DFT results

At the r2SCAN level, orthorhombic copper germanium selenide ((010) in-plane biaxial strain of -1%) shows a lattice constant a of 3.947 Å, a lattice parameter b of 11.81 Å, a lattice parameter c of 5.482 Å, a crystallographic density D_x of 5.673 g/cc, a mean nearest-neighbour distance of 2.378 Å and a smallest first-neighbour distance of selenium of 2.372 Å. When Cu2GeSe3 (Imm2) is measured, a = 5.589, c = 5.485 Å (298 K, on the paper's own axes). When unstrained Cu2GeSe3 (Imm2) is measured, the density is 5.57 g/cm³. According to r2SCAN, rhombohedral ZnHg3MgTe5 in R3m has a wavenumber of the lowest-lying optical phonon at the Brillouin zone centre (negative if imaginary) of 16.50 1/cm. According to PBEsol, rhombohedral Cu6SrF8 in R-3 has a formation enthalpy of -1.51 eV atom⁻¹. At the HSE06 with spin–orbit coupling level, orthorhombic In2Ca3As4 in Pnnm shows an intrinsic Seebeck coefficient at 600 K with DOS scattering of -614 uV/K and an intrinsic Seebeck coefficient at 900 K with DOS scattering of -400 uV/K. At the r²SCAN+rVV10 level, monoclinic BiCsP2S6 in P2_1 shows a 3p-projected electron count per S site in the occupied bands of 4.6 and an occupied S 3p band centre relative to the VBM of -1.98 eV. According to r²SCAN+U, MgMnGe2O6 in C2/c has an n-type DOS effective mass of 0.37 m0, a conduction band effective density of states N_c at 300 K of 5.7e+18 per cm³, a CB1–CB2 separation within the CBM spin channel of 2.10 eV, a hole effective mass m_p* of 4.4 m0, an effective hole mass for density of states calculations of 7.2 m0 and a N_v at 300 K of 4.9e+20 per cm³. According to r2SCAN, trigonal K2NaAg3C6N6 in P-31m has a (V_xx − V_yy)/V_zz at the Ag site of 0.03, an EFG V_zz (C) of -6.35 ×10²¹ V/m², a (V_xx − V_yy)/V_zz at the C site of 0.00, an EFG V_zz (N) of -8.13 ×10²¹ V/m², a (V_xx − V_yy)/V_zz at the N site of 0.01 and a N NQCC (absolute value) of 4.02 MHz. At the r²SCAN+U shifted to the HSE06 gap level, monoclinic NaCo2(SeO4)2(OH)·H2O in Cm shows a direct absorption onset at α = 1 μm⁻¹ of 4.78 eV, a calculated energy difference ΔE (absorption onset minus band gap) of 0.70 eV, a direct absorption onset at α = 10 μm⁻¹ of 5.87 eV, a direct optical absorption coefficient α at λ = 589 nm of 0.00 per μm and a maximum theoretical PV efficiency for a 0.5-micrometer-thick absorber (direct absorption only) of 0.0 %. At the Meep, on r²SCAN with the gap of HSE06 level, triclinic Bi3La19Sr5S29 in P1 shows a 248 nm extinction ratio as a wire-grid polarizer of 48.1 dB. According to r2SCAN, tetragonal Zn4PdNi3 in I4/mmm has a magnetic moment of 0.00 μ_B/atom. According to r²SCAN with spin–orbit coupling, monoclinic AsSeS in C2/m has a r2SCAN E_g w/ SOC of 0.34 eV. According to r²SCAN with spin–orbit coupling, monoclinic CaAg2Cs2Br6 in C2/m has an energy separation of the spin-split valence bands of 0.00 meV, an α (VB spin splitting) of 0.00 eV Å, a SOC-induced conduction-band spin splitting of 0.00 meV and a k-linear conduction-band spin-splitting coefficient of 0.00 eV Å. At the EAM (force field) level, orthorhombic Cu3Pt in Fmmm shows a bulk modulus B_0 of 161 GPa. At the r2SCAN level, orthorhombic Ir6RhCr5 in Immm shows a total DOS at the Fermi energy calculated with SOC of 0.84 per eV per atom and a cohesive energy with SOC of 5.33 eV atom⁻¹. According to r2SCAN, tetragonal InPd4Ba2Sb3 in P-4m2 has a reflectivity (450 nm) of 27 %, a reflectivity (550 nm) of 51 %, a reflectivity (633 nm) of 58 % and a reflectivity (650 nm) of 59 %. At the r²SCAN+rVV10 level, monoclinic Cd[B(OH)4]2·2H2O in P2/c shows an energy above hull (E_hull) of 0.0 meV atom⁻¹, a cohesive energy of 4.24 eV atom⁻¹ and a crystallographic density D_x of 2.67 g/cc. According to r2SCAN, tetragonal Co4PrB4 in P4_2/n has a 5d-projected electron count per Pr site in the occupied bands of 2.2, a barycentre of the filled part of the Pr 5d band referenced to the Fermi energy of -3.68 eV, a 3d-projected electron count per Co site in the occupied bands of 7.8, a barycentre of the filled part of the Co 3d band referenced to the Fermi energy of -2.43 eV, a 2p-projected electron count per B site in the occupied bands of 2.5 and a barycentre of the filled part of the B 2p band referenced to the Fermi energy of -4.34 eV. According to r2SCAN, a neutral K vacancy in K2Ga3 in I4/mmm (site 4e at 0 0 0.39, K-rich) has an unrelaxed formation energy E_f of 0.94 eV. According to r2SCAN, orthorhombic sodium disulfide in Cmce (remark: without LO-TO splitting) has a top zone-centre optical mode of 469 1/cm. In the lab, NaS (P63/mmc) shows a highest zone-centre phonon of 450 cm⁻¹ (powder, Raman). According to r2SCAN, Ca4Au3Bi in I4/mmm has a bulk modulus B_0 of 50 GPa. According to r2SCAN, triclinic Al4Ga2Ag3 in P-1 has a first-neighbor distance r(Ag–Ga) of 2.78 Å, a first-neighbor distance r(Ag–Al) of 2.79 Å and a first-neighbor distance r(Ga–Al) of 2.79 Å. At the BEEF-vdW level, tetragonal CaC4Se4 in I4_1/amd (remark: doubtful) shows a m_h* (harmonic average over directions) of 1.405 m0. According to r2SCAN, orthorhombic CuNiCoGe2 in Pmma has a degree of cancellation of the positive thermal expansivity contribution by negative-γ phonon modes at T = 300 K (r2SCAN meta-GGA) of 0.00 %, an orientationally averaged coefficient of linear thermal expansion α_L at 300 K from fully quasiharmonic r²SCAN calculations of 13.6 10⁻⁶/K and a tensile modulus × squared mean CLTE (300 K, r2SCAN) of 32.9 J/(m³ K²). According to r2SCAN, Sc2Rh5Te in Pbam has an optical dielectric constant (real part, 633 nm) of 5.1 and an imaginary part of the dielectric constant at a wavelength of 633 nm of 31. According to r2SCAN, monoclinic SnAu8Ag2 in C2/m has a total DOS at the Fermi energy calculated with SOC of 0.28 per eV per atom. According to r2SCAN, Ga in Cmce has a per-axis rms displacement of Ga atoms from equilibrium at 0 K of 0.049 Å. At the r2SCAN level, interstitial Ga (Ga_i) diffusion in ordered Hf0.5Zr0.5O2 in Pc (ordered ferroelectric, q=+3) shows a migration barrier E_m in the [1 0 0] direction of 1.96 eV, an upper limit of the migration energy within the (0 1 0) plane of 2.58 eV and an upper limit on E_mig for 3D diffusion of 3.43 eV. According to r²SCAN+rVV10, triclinic C13H14FIN2 in P-1 has an EFG V_zz (I) of 114 ×10²¹ V/m², a (V_xx − V_yy)/V_zz at the I site of 0.08, an I NQCC (absolute value) of 1896 MHz, a highest pure quadrupole resonance frequency of iodine of 568 MHz, an EFG V_zz (F) of 27.2 ×10²¹ V/m² and a (V_xx − V_yy)/V_zz at the F site of 0.17. According to r2SCAN, TaMnP in P21/m has a magnetic moment of 0.21 μ_B/atom. At the HSE06 level, tetragonal Bi2LaO4Cl in P4/mmm (temperature: 300) shows a maximum directional lattice thermal conductivity κ_lat at T = 300 K (BTE with HSE06 force constants) of 5.10 W/m-K, an isotropic average of κ_l at 300 K in the absence of isotopic disorder (HSE06 Boltzmann transport calculation) of 3.65 W/m-K, a four-phonon scattering fraction for heat-carrying phonons at 300 K (BTE, HSE06) of 19.1 %, a MFP below which phonons contribute 50% of κ_lat at 300 K (HSE06, BTE) of 9.8 nm, a κ_L along a at 300 K (HSE06, BTE) of 5.10 W/m-K and a phononic thermal conductivity κ_ph parallel to the crystallographic b axis at 300 K from the BTE at the HSE06 level of 5.10 W/m-K. According to r2SCAN, a-Mn41Co40B19 (at.%) (remark: a learned potential made the glass) has a harmonic specific heat at 100 K of 0.239 J/g·K, a harmonic specific heat at 150 K of 0.335 J/g·K, a harmonic specific heat at 200 K of 0.392 J/g·K, a harmonic specific heat at 250 K of 0.427 J/g·K, a harmonic specific heat at 300 K of 0.450 J/g·K and a harmonic specific heat at 400 K of 0.477 J/g·K. At the r2SCAN level, Ag2FeSn3Se8 in R-3m shows an elastic shear modulus of 19.9 GPa, an elastic modulus (E) of 53.7 GPa, a Poisson ratio (ν) of 0.35, a crystallographic density D_x of 5.94 g/cc, a bulk modulus of 58.8 GPa and an A_U of 1.3.